Calculated properties

Task: estimate the DFT (r2SCAN) result for Fe$_{2}$NiPt$_{8}$ (C2/m).
Answer: calculated band gap with SOC 0.00 eV

Task: estimate the hybrid DFT (HSE06) result for a random alloy of Cu$_{0.125}$Ag$_{0.875}$AlTe$_{2}$ (I-42d).
Answer: calculated band gap with SOC 1.95 eV and calculated E$_{g}$ bowing factor 0.25 eV

Q: What does hybrid DFT (HSE06) give for BiScTaO6 (P42nm)?
A: The calculated band gap with SOC is 0.00 eV.

Q: What does hybrid DFT (HSE06) give for a random alloy of Cu$_{2}$ZnSi$_{0.5}$Sn$_{0.5}$S$_{4}$ (Pmn2$_{1}$)?
A: The calculated band gap with SOC is 1.76 eV and the calculated E$_{g}$ bowing factor is 0.74 eV.
Experimentally, undoped Cu2ZnSi0.5Sn0.5S4 (alloy, I-4) has a band gap of 1.7 eV (optical gap).

Task: estimate the hybrid DFT (HSE06) result for AgSb$_{3}$S$_{6}$ (P2$_{1}$/m).
Answer: calculated band gap with SOC 0.00 eV

Task: estimate the hybrid DFT (HSE06) result for Y$_{6}$GeTe$_{5}$ (C2/m).
Answer: calculated band gap with SOC 0.00 eV

Task: estimate the DFT (r2SCAN) result for Ba$_{2}$Ga$_{4}$SnGe$_{3}$ (P-4m2).
Answer: calculated band gap with SOC 0.00 eV

Q: What does DFT (r2SCAN) give for La8CuAu2 (C2/m)?
A: The calculated band gap with SOC is 0.00 eV.

Q: What does DFT (r2SCAN) give for Hf5In2 (C2/m)?
A: The calculated band gap with SOC is 0.00 eV.

Task: estimate the DFT (r2SCAN) result for USeS (Pnma).
Answer: calculated band gap with SOC 0.00 eV

Task: estimate the hybrid DFT (HSE06) result for AgSbTe2 (P4/mmm).
Answer: calculated band gap with SOC 0.00 eV
As measured, AgSbTe2 (alloy, Fm-3m) has a band gap of 0.3 eV (optical reflectance).

Q: What does hybrid DFT (HSE06) give for TaMoN (P4/nmm)?
A: The calculated band gap with SOC is 0.00 eV.

Task: estimate the DFT (r2SCAN) result for CaHf15O31 (P1).
Answer: calculated band gap with SOC 4.04 eV

Q: What does DFT (r2SCAN) give for Sr$_{2}$Au$_{3}$Zn$_{6}$ (P-62m)?
A: The calculated band gap with SOC is 0.00 eV.

Q: What does DFT (r2SCAN) give for TaRhSi (Pnma)?
A: The calculated band gap with SOC is 0.00 eV.

Q: What does DFT (r2SCAN) give for LaCu4Au (F-43m)?
A: The calculated band gap with SOC is 0.00 eV.

Task: estimate the HSEsol result for Tl$_{7}$AgSn$_{8}$P$_{8}$S$_{32}$ (P1).
Answer: calculated band gap with SOC 2.10 eV, crystallographic density D$_{x}$ 4.56 g/cc and energy above the lowest-energy combination of other phases 14 meV atom⁻¹

Q: What does DFT (r2SCAN) give for Ca$_{2}$Rh$_{4}$PdSb$_{3}$ (P-4m2)?
A: The calculated band gap with SOC is 0.00 eV.

Task: estimate the DFT (r2SCAN) result for TiTaCr$_{4}$ (F-43m).
Answer: calculated band gap with SOC 0.00 eV

Q: What does r²SCAN+U give for TiSnNbO$_{6}$ (P-31c)?
A: The calculated band gap with SOC is 0.00 eV.

Q: What does DFT (r2SCAN) give for BaPdNpS3 (P21/m)?
A: The calculated band gap with SOC is 0.00 eV.

Task: estimate the hybrid DFT (HSE06) result for a random alloy of Cu$_{0.25}$Ag$_{0.75}$AlTe$_{2}$ (I-42d).
Answer: calculated band gap with SOC 1.97 eV and calculated E$_{g}$ bowing factor 0.21 eV

Task: estimate the DFT (r2SCAN) result for Y2NiSn6 (Cmmm).
Answer: calculated band gap with SOC 0.00 eV

Task: estimate the DFT (r2SCAN) result for PtCu3Au4 (C2/m).
Answer: calculated band gap with SOC 0.00 eV

Q: What does hybrid DFT (HSE06) give for a random alloy of AgAl$_{0.25}$Ga$_{0.75}$Se$_{2}$ (I-42d)?
A: The calculated band gap with SOC is 1.57 eV and the calculated E$_{g}$ bowing factor is 0.15 eV.

Task: estimate the DFT (r2SCAN) result for Y3Au2Zn (P4/mmm).
Answer: calculated band gap with SOC 0.00 eV

Task: estimate the DFT (r2SCAN) result for Fe$_{5}$Sb$_{2}$ (Ibam).
Answer: calculated band gap with SOC 0.00 eV

Q: What does DFT (r2SCAN) give for HfNb$_{2}$C$_{2}$ (Immm)?
A: The calculated band gap with SOC is 0.00 eV.

Q: What does DFT (r2SCAN) give for Cu2ZnIrO6 (R3)?
A: The calculated band gap with SOC is 0.00 eV.

Q: What does DFT (r2SCAN) give for Y$_{2}$HfSi$_{2}$ (P4/mbm)?
A: The calculated band gap with SOC is 0.00 eV.

Task: estimate the r²SCAN+rVV10 result for Rb3AcTh2Te6 (C2/m).
Answer: calculated band gap with SOC 0.00 eV

Task: estimate the hybrid DFT (HSE06) result for IrPtP (P2$_{1}$/c).
Answer: calculated band gap with SOC 0.00 eV